Calculated properties

hcp Y (P63/mmc)
functional: GGA-PBEsol
wavenumber of the lowest-lying optical phonon at the Brillouin zone centre (negative if imaginary): 89.52 1/cm
linear CTE α_avg (300 K): 7.027 10⁻⁶/K
Grüneisen parameter at 300 K: 0.654
heat capacity Cp at 300 K: 25.74 J/(mol K)
entropy (298.15 K): 44.48 J/(mol K)
experiment: linear thermal expansion coefficient 10.6 10⁻⁶/K (hcp, 298 K), Grüneisen parameter 1 (295 K, from tabulated expansion), heat capacity 25.3 J/(mol K) (hexagonal, 298 K), standard entropy 44 J/(mol K) (298 K)

HfTaB4 (Pmmm)
functional: PET-OMAD-S (machine-learned potential)
linear CTE α_avg (300 K): 7.016 10⁻⁶/K
Grüneisen parameter at 300 K: 1.758
heat capacity Cp at 300 K: 100.92 J/(mol K)
entropy (298.15 K): 92.40 J/(mol K)

ScIr3B (Pm-3m), element: Ir
functional: PBEsol, harmonic
upper bound over lower bound of the lowest phononic bandgap from DFT-PBEsol (taken as 1 without a gap): 2.58
PBEsol zero-point energy: 47.3 meV atom⁻¹
PBEsol vibrational entropy S_vib at 298 K: 153.5 J/(mol K)
average Ir vibrational frequency (PBEsol): 122 1/cm
PBEsol ⟨F⟩ of Ir: 227 N/m
DFT-PBEsol per-axis ⟨u²⟩^(1/2) of Ir at T = 0 K: 0.0291 Å

BaMgSi (P4/nmm), temperature: 300
functional: PET-OMAD, anharmonic (SCPH), at 300 K, on a structure that the potential relaxed and DFT didn't
volume at 300 K from SCPH with a machine-learned potential: 27.78 A^3/atom
SCPH vibrational entropy S_vib at 300 K (MLIP): 104.7 J/(mol K)
experiment: volume 27.88 Å³/atom (diffraction)

LaI3 (P63/m)
functional: a learned potential, harmonic, at constant volume, on a structure that the potential relaxed and DFT didn't
constant-volume heat capacity CV at 298 K (MLIP, harmonic approximation): 98.0 J/(mol K)
experiment: LaI3 (Cmcm): heat capacity 23.899 cal/(mol K) (298 K)

Cs2PdBr4 (P4/mmm)
functional: r2SCAN+rVV10, harmonic, at constant volume
r²SCAN-calculated harmonic lattice heat capacity Cv at 298 K: 170.1 J/(mol K)

Y3In (P63/mmc)
functional: PET-OMat, by thermodynamic integration
melting temperature from a universal interatomic potential: 1057 K
heat of fusion by a universal potential: 38.4 kJ/mol
volume change on melting (universal potential): 4.8 %

MnNi6Ge4Si2 (P6/mmm)
functional: PET-OMat, harmonic, on a structure that the potential relaxed and DFT didn't
MLIP ratio of the top to the bottom of the first phonon gap (1 if gapless): 1.19
zero-point energy from a machine-learned potential: 34.3 meV atom⁻¹
vibrational entropy at 298 K from a machine-learning potential: 415 J/(mol K)

SbBO3 (P21/c)
functional: a learned potential, harmonic, on a structure that the potential relaxed and DFT didn't
zero-point energy from a machine-learned potential: 95.8 meV atom⁻¹
vibrational entropy at 298 K from a machine-learning potential: 93.0 J/(mol K)

Tl2AgCuS2 (Pccm), element: Cu
functional: PBEsol, harmonic, at constant volume
constant-volume heat capacity at 298 K (PBEsol, harmonic approximation): 145.2 J/(mol K)

SrNiN (Cmcm)
functional: PET-OMat, harmonic (on a structure that the potential relaxed and DFT didn't)
MLIP ratio of the top to the bottom of the first phonon gap (1 if gapless): 1.52
zero-point energy from a machine-learned potential: 45.8 meV atom⁻¹
vibrational entropy at 298 K from a machine-learning potential: 87.0 J/(mol K)
constant-volume heat capacity CV at 298 K (MLIP, harmonic approximation): 64.5 J/(mol K)

B1 LiCl
functional: GGA-PBEsol
linear CTE α_avg (300 K): 40.79 10⁻⁶/K
Grüneisen parameter at 300 K: 1.847
heat capacity Cp at 300 K: 48.96 J/(mol K)
entropy (298.15 K): 57.46 J/(mol K)
experiment: linear thermal expansion coefficient 44.7 10⁻⁶/K (NaCl structure, 288 K, X-ray), Grüneisen parameter 1.809 (rock salt, 295 K), heat capacity 48 J/(mol K) (298.15 K, evaluated compilation), standard entropy 59.3 J/(mol K) (cubic, 298 K)